{"compound": "ZrTi2Ga", "space_group": "P4/mmm", "method": "DFT-r2SCAN", "Ti–Ti nearest-neighbor distance [Å]": 2.92, "NN Zr–Ga separation [Å]": 2.92}
{"compound": "ScWO4", "space_group": "Cmmm", "method": "r2SCAN+U", "electron effective mass along a [m_0]": 0.66, "electron effective mass m_e* along the c direction [m_0]": 1.3}
{"compound": "Na3Ca2USe6", "space_group": "C2/m", "method": "DFT-HSE06", "calculated band-gap energy [eV]": 2.35}
{"compound": "rock-salt BaSe", "space_group": "Fm-3m", "system": "As on Se's site", "method": "r2SCAN+rVV10 with HSE06 band edges", "number of unpaired spins in charge state +3": 0.00, "number of unpaired spins in charge state +1": 2, "number of unpaired spins in charge state 0": 1, "number of unpaired spins in charge state -1": 0.00}
{"compound": "Fe2Co2Ni", "space_group": "I4mm", "system": "(100)-oriented surface, 4.9-Å-thick slab", "method": "DFT-HSE06", "remark": "doubtful: the run may have ended in a false, metastable or unconverged electronic or spin state", "work function φ [eV]": 4.19}
{"compound": "Cd3ZnTe4", "space_group": "P-43m", "system": "vanadium dopant on a zinc site", "method": "r2SCAN+rVV10 with HSE06 band edges", "number of unpaired spins in charge state +1": 2, "number of unpaired spins in charge state 0": 3}
{"compound": "In7Sn4Bi", "space_group": "C2/m", "method": "DFT-r2SCAN", "bare intraband plasma frequency ħω_p [eV]": 7.06, "smallest eigenvalue of the unscreened plasma frequency tensor [eV]": 6.33, "lowest plasmon excitation energy [eV]": 12.45, "plasmonic FOM (−Re ε/Im ε) at 633 nm": 1.2, "solar absorptance of an opaque sample [%]": 16, "visible light transmittance of a 10 nm film [%]": 12}
{"compound": "CaNiCo2O6", "space_group": "Cmcm", "system": "temperature: 300", "method": "Boltzmann equation in PET-MAD, on a structure that the potential relaxed and DFT didn't", "wave-like tunneling fraction of κ_L at 300 K from the Boltzmann transport equation with a machine learning potential [%]": 1.00, "4-phonon scattering normalised by total scattering for heat-transporting modes at 300 K (phonon Boltzmann equation, MLFF) [%]": 5.0, "MLIP-BTE mean free path Λ_50 at 50% thermal conductivity accumulation at 300 K [nm]": 36.9, "κ_L along a at 300 K (MLIP, BTE) [W m⁻¹ K⁻¹]": 37.87, "κ_ph,b (300 K, MLIP + BTE) [W m⁻¹ K⁻¹]": 36.95, "phonon thermal conductivity along the c axis at 300 K from the BTE with an ML potential [W m⁻¹ K⁻¹]": 7.49}
{"compound": "SrMgAu2Si2", "space_group": "P-3m1", "method": "HSEsol", "lowest q = 0 optical phonon frequency ν_opt (minus sign if imaginary) [1/cm]": 61.61}
{"compound": "NbFeGa", "space_group": "P-62m", "method": "r2SCAN + SOC", "m_L(Nb) with spins along the c direction [Bohr magnetons]": -0.007, "μ_orb of Nb (spins ∥ [1 −1 0]) [Bohr magnetons]": -0.003}
{"compound": "NaBa2OsO6", "space_group": "Fm-3m", "system": "(210) surface", "method": "DFT-r2SCAN", "surface energy σ [J m-2]": 0.86}
{"compound": "Ti2VMoN4", "space_group": "P-6m2", "method": "DFT-PBEsol", "formation energy from the elements [eV per atom]": -1.31}
{"compound": "CaCuP2O7", "space_group": "P-1", "method": "r2SCAN+U", "mean atomic spin moment of copper including its induced spin density [Bohr magnetons]": 1}
{"compound": "K3PdH5", "space_group": "P4/mbm", "method": "DFT-r2SCAN", "maximum phonon frequency [1/cm]": 1918, "phonon band centre [1/cm]": 551, "Debye characteristic temperature from the first moment of the phonon spectrum [K]": 1057, "largest phonon band gap [1/cm]": 750, "ZPE [meV per atom]": 102.5, "specific isochoric heat capacity c_v at T = 298 K [J/(g K)]": 0.635}
{"compound": "VWN", "space_group": "P4/nmm", "method": "DFT-r2SCAN", "free-carrier plasma frequency [eV]": 3.49, "v_F,rms [×10⁵ m/s]": 3.61, "ρ_0λ product [×10⁻¹⁶ Ω m²]": 16.0, "lowest plasma frequency ω_p [eV]": 2.38, "ħω_p (max) [eV]": 3.92, "ρλ product along the best axis [×10⁻¹⁶ Ω m²]": 13.4}
{"compound": "cubic YRh2(110)/cubic GaN(110) stack", "method": "r2SCAN+rVV10 with HSE06 band edges", "remark": "this method failed a lab check: a barrier's change between two metals on one substrate", "barrier height Φ_Bn [eV]": 0.98, "barrier height Φ_Bp [eV]": 2.02}
{"compound": "ZnBe4(CN2)5", "space_group": "C2", "method": "r2SCANh", "average volume per atom [A^3/atom]": 10.0}
{"compound": "WFeP8", "space_group": "P-31c", "method": "DFT-r2SCAN", "imaginary dielectric function ε_2 (interband only) at 3 eV": 20, "imaginary dielectric function ε_2 (interband only) at 5 eV": 23}
{"compound": "Y2O2Te", "space_group": "I4/mmm", "method": "G0W0 with spin-orbit coupling", "calculated band-gap energy [eV]": 2.24}
{"compound": "Bi2O(PO4)", "space_group": "C2/c", "method": "DFT-r2SCAN", "m*_h (4° off [101]) [m_0]": 0.68, "hole effective mass along [010] [m_0]": 2.6, "hole effective mass along [10−1] [m_0]": 5.0}
{"compound": "AgAuSn", "space_group": "F-43m", "method": "DFT-PBEsol", "density of states N(E) averaged over approximately E_F ± 0.2 eV [states/eV per atom]": 0.369, "average Fermi velocity [10⁵ m/s]": 11.15}
{"compound": "Mn2Os(CN)6", "space_group": "P-31m", "system": "(10-10) surface", "method": "DFT-r2SCAN", "surface energy σ [J m-2]": 0.26}
{"compound": "cubic aluminum fluoride", "method": "DFT-r2SCAN", "modulus of rigidity (G) [GPa]": 84.4, "Young's modulus [GPa]": 210, "Poisson's ratio": 0.24, "crystal density [g/cm^3]": 3.00, "bulk modulus of elasticity [GPa]": 136, "universal elastic anisotropy (A_U)": 0.96, "measured": "AlF3 (R-3c): bulk modulus 53.06 GPa (powder, 295 K, diamond-anvil X-ray diffraction); AlF3 (trigonal, R-3c): density 3.1 g/cm³"}
{"compound": "NbBO4", "space_group": "I41/amd", "method": "AFQMC on the volume (with the RPA's size correction and r2SCAN's curve)", "bulk modulus K calculated with AFQMC [GPa]": 279.3, "volume from auxiliary-field quantum Monte Carlo [A^3/atom]": 8.79, "measured": "volume 8.81 Å³/atom (diffraction)"}
{"compound": "BaAg2O3", "space_group": "Pmmn", "method": "DFT-r2SCAN", "visible light transmittance of a 10 nm film [%]": 73, "width of the hyperbolic frequency range [eV]": 2.41, "mean imaginary dielectric constant ε₂ due to interband transitions at wavelengths of 800 to 2500 nm": 3.1}
{"compound": "TlLuTe2", "space_group": "R-3m", "system": "lutetium-on-thallium antisite (Lu_Tl)", "method": "r2SCAN+rVV10 with HSE06 band edges", "remark": "further charges may be stable", "(+2/+1) defect level above the top of the valence band [eV]": 0.91, "(+2/+1) defect level below the bottom of the conduction band [eV]": 0.06, "(+1/0) defect level above the top of the valence band [eV]": 0.95, "(+1/0) defect level below the bottom of the conduction band [eV]": 0.01}
{"compound": "AgVTe4", "space_group": "C2/m", "method": "r2SCAN+rVV10", "average QTAIM atomic volume of Ag [Å^3]": 21.4, "average QTAIM atomic volume of V [Å^3]": 12.3, "average QTAIM atomic volume of Te [Å^3]": 33.0}
{"compound": "Pt5Co2Sn", "space_group": "I4/mmm", "method": "DFT-PBEsol", "lowest q = 0 optical phonon frequency ν_opt (minus sign if imaginary) [1/cm]": 69.92}
{"compound": "HfMnNiZn2Ge4", "space_group": "Cmcm", "method": "DFT-r2SCAN", "crystal density [g/cm^3]": 8.47, "decomposition energy (negative if stable) [meV per atom]": 81, "cohesive energy [eV per atom]": 3.87, "DOS at E_F [per eV per atom]": 0.29}
{"compound": "Ta3Te", "space_group": "C2/m", "method": "DFT-r2SCAN", "average volume per atom [A^3/atom]": 22.4}
{"compound": "GdCuF6", "space_group": "R-3m", "method": "MS-PBEl", "remark": "doubtful: it includes the strain energy of another functional's geometry", "formation energy from the elements [eV per atom]": -2.49}
{"compound": "LiSiTe2", "space_group": "P-1", "method": "r2SCAN+rVV10", "average QTAIM atomic volume of Li [Å^3]": 4.2, "average QTAIM atomic volume of Si [Å^3]": 16.1, "average QTAIM atomic volume of Te [Å^3]": 44.8}